First-principles data

Os₂KO₆ in P1̄ by r²SCAN => volume scaling exponent of the magnetic moment -0.07, inverse volume compressibility 89.6 GPa; vs measured: Os2KO6 (Fd-3m): bulk modulus = 154 GPa (295 K, synchrotron powder XRD in a diamond anvil cell to 32.5 GPa)
InRh₂Fe in P4/mmm, P = 9 GPa by SevenNet-l3i5 (machine-learned potential) (remark: doubtful: it relaxed to a cell whose proportions differ from the given one's by over 8%; without LO-TO splitting) => highest Γ-point phonon frequency 218 cm⁻¹
cubic magnesium aluminate (100) deposited on cubic titanium nitride (100) by r2SCAN+rVV10 (remark: this method missed its lab check) => film's through-thickness static dielectric constant κ 7.97
face-centered cubic palladium (100) deposited on orthorhombic calcium stannate (010) by r2SCAN+rVV10 (remark: this method failed a lab check: work of separation) => ideal work of separation 1.95 J/m²
ZnAu₂La₃ in Cmmm by r²SCAN => E_f -0.7 eV/atom
GaNiSc in P6̄2m, under uniaxial strain of +3% in the [11̄00] direction by r²SCAN => calculated band-gap energy 0.0 eV
Hf2Zr2C3 in C2/m by r²SCAN => N(E_F) with SOC 0.32 per eV per atom, cohesive energy per atom with spin-orbit coupling (SOC) 7.53 eV/atom
PbSr₂BaO₅ in Immm by HSE => calculated smallest direct gap 3.20 eV, calculated band gap with SOC 3.07 eV, calculated smallest direct gap including spin–orbit coupling (SOC) 3.22 eV
GaTa4Te6Se2 in Imm2 by r2SCAN+rVV10 => first-neighbor distance r(Ta–Se) 2.51 Å, first-neighbor distance r(Ga–Te) 2.60 Å, first-neighbor distance r(Ta–Te) 2.72 Å
Cu₃Ag₂(101) surface in P4/mmm, 8.3 Å thick film by EAM (force field) => surface energy 1.2 J/m²
ordered Ta₀.₂₅Nb₀.₇₅B in Pm3̄m by r²SCAN => calculated band-gap energy 0.0 eV
CuLaSe₂ in P2₁/c, substitutional Mg impurity at the Cu site (Mg_Cu) by HSE (remark: further charges may be stable) => (0/+) defect level above the top of the valence band 1.71 eV, (0/+) defect level below the bottom of the conduction band 0.02 eV